Simulation summary

With DFT (LDA), we obtain for HfPd2Al (Fm-3m) (on the lattice of HfCu2Al) a DOS within ~0.2 eV of EF of 0.553 states/eV per atom and an average Fermi velocity of 4.588 10⁵ m/s.

With DFT-PBEsol, we obtain for stumpflite (PtSb) a DOS within ~0.2 eV of EF of 0.451 states/eV per atom, an average Fermi velocity of 7.644 10⁵ m/s, a direction-averaged Drude plasma frequency of 6.494 eV, an ωp (basal plane) of 6.618 eV, a ħω_p,c of 6.239 eV and a direction-averaged ρλ of 10.47 10⁻¹⁶ Ω m².

Calculations on Os (P6₃/mmc, No. 194) (at 3 GPa) with DFT-r2SCAN yield a DOS within ~0.2 eV of EF of 0.549 states/eV per atom, an average Fermi velocity of 8.279 10⁵ m/s, a direction-averaged Drude plasma frequency of 8.676 eV, an ωp (basal plane) of 8.146 eV, a ħω_p,c of 9.649 eV and a direction-averaged ρλ of 5.555 10⁻¹⁶ Ω m².

As measured, Co (cubic close-packed (fcc), nanocrystalline, Fm-3m) has an ordered moment of 1.8 μB (film, 21.6 nm, for Co, 300 K, SQUID magnetometry). With PW91, we obtain for Co (Fm-3m, No. 225) a DOS within ~0.2 eV of EF of 1.177 states/eV per atom, an average Fermi velocity of 3.735 10⁵ m/s, a spin polarization ratio near the Fermi energy of -73.83 % and a largest atomic spin magnetic moment of 1.731 μ_B.

Experiment gives HfC (Fm-3m) a shear modulus of 179 GPa (rock salt), a Young's modulus of 462 GPa (polycrystal, 298 K, C/Hf 0.967, adjusted to zero porosity), a C11 of 500 GPa, a C12 of 114 GPa (B1 NaCl, 298 K) and a C44 of 180 GPa (B1 NaCl, 298 K). Calculations on rock-salt HfC (Fm-3m) with DFT-PBEsol yield a DOS within ~0.2 eV of EF of 0.144 states/eV per atom, a G_Hill of 194.8 GPa, an E_VRH of 466.0 GPa, a C11 of 556.2 GPa, a C12 of 105.0 GPa and a C44 of 176.7 GPa.

With RPBE, we obtain for W₃Re (P4₂/mmc, No. 131) a DOS within ~0.2 eV of EF of 0.737 states/eV per atom.

Calculations on AgCuIn (F-43m) with DFT-PBEsol yield a DOS within ~0.2 eV of EF of 0.376 states/eV per atom, an average Fermi velocity of 11.79 10⁵ m/s, a G_Hill of 14.74 GPa, an E_VRH of 41.85 GPa, a C11 of 107.5 GPa and a C12 of 77.26 GPa.

In the lab, Na (Im-3m) shows a plasma energy of 5.71 eV (bcc, optical). With rVV10, we obtain for Na (Im-3m) a DOS within ~0.2 eV of EF of 0.443 states/eV per atom, an average Fermi velocity of 10.91 10⁵ m/s, a direction-averaged Drude plasma frequency of 6.179 eV and a direction-averaged ρλ of 13.55 10⁻¹⁶ Ω m².

With DFT (LDA), we obtain for kotulskite (PdTe) (P63/mmc) (+1.5% biaxial strain in the (0001) plane) a DOS within ~0.2 eV of EF of 0.509 states/eV per atom, an average Fermi velocity of 5.900 10⁵ m/s, an E_strain of 5.234 meV/atom and an average in-plane stress (σxx + σyy)/2 (tensile > 0) of 2.809 GPa.

With DFT-PBEsol, we obtain for a (001) slab of Ta₂WSi₆ (C222, No. 21) (13.1 Å film) a DOS within ~0.2 eV of EF of 0.574 states/eV per atom.

Calculations on TaNb (Pm-3m, No. 221) with DFT-r2SCAN yield a DOS within ~0.2 eV of EF of 1.409 states/eV per atom, an average Fermi velocity of 5.561 10⁵ m/s, a G_Hill of 49.40 GPa, an E_VRH of 136.3 GPa, a C11 of 264.6 GPa and a C12 of 151.2 GPa.

With DFT-r2SCAN, we obtain for KScRu₂O₆ (I-42m, No. 121) a DOS within ~0.2 eV of EF of 0.550 states/eV per atom.

Calculations on Mg₂Ni₃P (R-3m, No. 166) with DFT-PBE yield a DOS within ~0.2 eV of EF of 0.530 states/eV per atom.

Calculations on Cu₃Pt (Fm-3m, No. 225) with DFT (LDA) yield a DOS within ~0.2 eV of EF of 0.320 states/eV per atom and an average Fermi velocity of 7.497 10⁵ m/s.

With DFT-PBEsol, we obtain for WGeSi (Fdd2, No. 43) a DOS within ~0.2 eV of EF of 0.378 states/eV per atom, a G_Hill of 102.2 GPa, an E_VRH of 263.5 GPa, a direction-averaged Drude plasma frequency of 3.477 eV, a direction-averaged ρλ of 18.60 10⁻¹⁶ Ω m² and a VRH Poisson's ratio of 0.290.

With DFT-PBE, we obtain for TaGaN2 (P3m1) (on the lattice of TaAlN2) a DOS within ~0.2 eV of EF of 0.430 states/eV per atom and an average Fermi velocity of 3.830 10⁵ m/s.

Calculations on LaIrSi₃ (I4mm, No. 107) (+2% biaxial strain in the (001) plane) with PW91 yield a DOS within ~0.2 eV of EF of 0.347 states/eV per atom, an E_strain of 9.511 meV/atom and an average in-plane stress (σxx + σyy)/2 (tensile > 0) of 3.932 GPa.

With DFT (LDA), we obtain for PtRh (R-3m) a DOS within ~0.2 eV of EF of 1.710 states/eV per atom and an average Fermi velocity of 4.258 10⁵ m/s.

Calculations on Zr2BC (R-3m) with DFT-PBE yield a DOS within ~0.2 eV of EF of 0.431 states/eV per atom and an average Fermi velocity of 5.504 10⁵ m/s.

Calculations on TiS (P4/nmm, No. 129) with DFT-PBE yield a DOS within ~0.2 eV of EF of 0.863 states/eV per atom and an average Fermi velocity of 3.533 10⁵ m/s.

With DFT-PBE, we obtain for WMo₂ (I4/mmm, No. 139) a DOS within ~0.2 eV of EF of 0.570 states/eV per atom and an average Fermi velocity of 7.022 10⁵ m/s.

Calculations on TaAs₂ (I4/mmm, No. 139) with DFT-PBE yield a DOS within ~0.2 eV of EF of 0.465 states/eV per atom and an average Fermi velocity of 8.754 10⁵ m/s.

With DFT-PBEsol, we obtain for rutile RhO₂ a DOS within ~0.2 eV of EF of 0.601 states/eV per atom, a G_Hill of 100.5 GPa, an E_VRH of 268.1 GPa, a C11 of 307.6 GPa, a C12 of 252.7 GPa and a C13 of 193.3 GPa.

Calculations on MoGeSi (P4/nmm, No. 129) with DFT-PBE yield a DOS within ~0.2 eV of EF of 0.127 states/eV per atom.